First-principles data

We ran HSE on Zn vacancy in Zn3(AsO4)2 (P21/c) (site 4e at 0.02 0.14 0.61) and found that its transition level ε(0/+2) measured from the VBM is 1.20 eV, its transition level ε(0/+2) measured down from the CBM is 3.18 eV, its transition level ε(−2/0) measured from the VBM is 1.66 eV and its transition level ε(−2/0) measured down from the CBM is 2.72 eV.
We ran HSE on rutile CoF$_{2}$ and found that its largest sphere-integrated Co moment magnitude is 2.65 μB. In the lab, CoF2 (P42/mnm) shows an ordered moment of 2.57 μB (for Co, at a low temperature).
When Ag$_{2}$TeSe$_{2}$ (C2/m, no. 12) is calculated with r2SCAN+rVV10, with independent particles, the k$_{film}$(365 nm) is 2.16 and the refractive index n of the film at 365 nm is 2.25.
We ran r²SCAN on W$_{2}$YbLiO$_{8}$ (P2/c, no. 13) and found that its average volume per atom is 11.9 A^3/atom. In experiments on W2YbLiO8 (P2/c), the volume is 11.82 Å³/atom (diffraction).
We ran r2SCAN+rVV10 on Fm-3m LuS(100) on I41/amd TaBO4(110) and found that its d$_{min}$ (film–substrate) is 2.09 Å and its interfacial dipole energy is -2.33 eV.
When Sn$_{2}$Ag$_{2}$ScY (P3m1, no. 156) is calculated with r²SCAN, the B$_{0}$ is 81 GPa.
We ran HSE06+SOC on electrons in BaCaSn (Pnma) and found that its peak τ-scaled power factor σS²/τ at 300 K under the constraint abs(S) ≥ 100 μV K⁻¹ is 3.2 ×10¹⁰ W/(m K² s) and its peak τ-scaled power factor σS²/τ at 600 K under the constraint abs(S) ≥ 100 μV K⁻¹ is 9.1 ×10¹⁰ W/(m K² s).
We ran r2SCAN+rVV10 on defect chalcopyrite CdGa2Se4 (I-4) (at 300 K) and found that its frequency at 50% cumulative lattice thermal conductivity is 32 1/cm and its frequency at 90% cumulative lattice thermal conductivity is 60 1/cm.